Calculated properties

Crystal & Space group & Case & Theory & Remark & Result & experimental value \\
\hline
La₂P₃N₇ & C2/c & hole carriers & r²SCAN with spin–orbit coupling & - & Seebeck coefficient (1e+18 cm⁻³ doping, 600 K) 773 μV K⁻¹; Seebeck coefficient (1e+19 cm⁻³ doping, 600 K) 575 μV K⁻¹; Seebeck coefficient (1e+20 cm⁻³ doping, 600 K) 377 μV K⁻¹; Seebeck coefficient (1e+21 cm⁻³ doping, 600 K) 182 μV K⁻¹ & - \\
SrAl₂Se₄ & Cccm & La on the Sr site, growth conditions most conducive to defect formation & r²SCAN+rVV10 with HSE06 band edges & further charges may be stable & defect formation energy with E_F halfway between the VBM and CBM -0.03 eV & - \\
Ta3W2Mo & P4/mmm & - & DFT-r2SCAN & - & formation energy from the elements -0.1 eV/atom & - \\
CsBeH₃ & C2/m & - & r²SCAN shifted to the HSE06 gap & - & energy at which direct absorption first reaches 1 per micrometre 5.68 eV; theoretical E_onset − E_g 0.48 eV; energy at which direct absorption first reaches 10 per micrometre 6.15 eV; α_direct at λ = 589 nm 0.00 per μm; ideal solar cell efficiency for a 0.5 μm thick absorber with direct absorption only 0.0 % & - \\
Ni₃TeO₆ (nickel orthotellurate) & R3 & - & PBE0 & - & V/N 10 Å^3/atom & volume = 10.34 Å³/atom (diffraction) \\
K2ZnCl2F2 & I4/mmm & - & DFT-r2SCAN & - & minimum Zn–F interatomic distance 2.14 Å; minimum Zn–Cl interatomic distance 2.37 Å; minimum K–F interatomic distance 2.83 Å & - \\
Y₈Ge₃CTe₄ & R3̄m & - & r²SCAN+rVV10 & - & mean atoms-in-molecules (AIM) basin volume for Y 16.2 Å^3; mean atoms-in-molecules (AIM) basin volume for Ge 34.5 Å^3; mean atoms-in-molecules (AIM) basin volume for C 25.1 Å^3; mean atoms-in-molecules (AIM) basin volume for Te 39.8 Å^3 & - \\
Zr₂Pt₃Au₃ & R32 & - & DFT-r2SCAN & - & spectral reflectance R(λ) at 450 nm 48 %; spectral reflectance R(λ) at 550 nm 51 %; spectral reflectance R(λ) at 633 nm 52 %; spectral reflectance R(λ) at 650 nm 52 % & - \\